[rev-vdW-DF2] rocksalt SnSe (Fm-3m), Pmmn before relaxation: bulk modulus = 51 GPa [observed: SnSe (alpha-SnSe, GeS type, orthorhombic Pnma): bulk modulus = 31.1 GPa (synchrotron powder XRD in DAC)]
[r²SCAN+rVV10] rhombohedral U2SbTe (R-3m): bulk modulus = 59 GPa
[r²SCAN] orthorhombic niobium gallium germanide (NbGaGe) (Cmcm): bulk modulus = 145 GPa
[r²SCAN] BaPtCuSb2 (P4/nmm): bulk modulus = 77 GPa
[GGA-PBEsol] orthorhombic La-Co-Ga compound La3CoGa10 (Immm): bulk modulus = 81 GPa
[r²SCAN+U] monoclinic copper chromium oxide (CuCr2O5) (C2/c): bulk modulus = 177 GPa
[MEAM (force field)] monoclinic Mn-Fe-Co compound Mn2Fe2Co3 (Cm): bulk modulus = 173 GPa
[GGA-PBEsol] rhombohedral Bi3Al3KCs2H3 (R3): bulk modulus = 24 GPa
[r²SCAN] orthorhombic samarium nickel hydride (SmNiH4) (Cmcm): bulk modulus = 108 GPa
[PET-OMat-S (machine-learned potential)] tetragonal Mo-Cr compound MoCr7 (I4/mmm): bulk modulus = 209 GPa
[r²SCAN] tetragonal hafnium tantalum carbide (HfTaC2) (I4_1/amd): bulk modulus = 293 GPa
[PET-OMat-S (machine-learned potential)] hexagonal Pd-Ni compound Pd3Ni7 (P-6m2): bulk modulus = 186 GPa
[PET-OMAD-S (machine-learned potential)] rhombohedral lanthanum indium sulfide (LaInS2) (R3m): bulk modulus = 41 GPa
[r²SCAN] orthorhombic silver platinum scandium oxide (AgPtScO4) (Imma): bulk modulus = 143 GPa
[r²SCAN+rVV10] rhombohedral indium tin telluride (InSnTe2) (R-3m): bulk modulus = 48 GPa
[rVV10] orthorhombic IrSeBr (Pmmn): bulk modulus = 41 GPa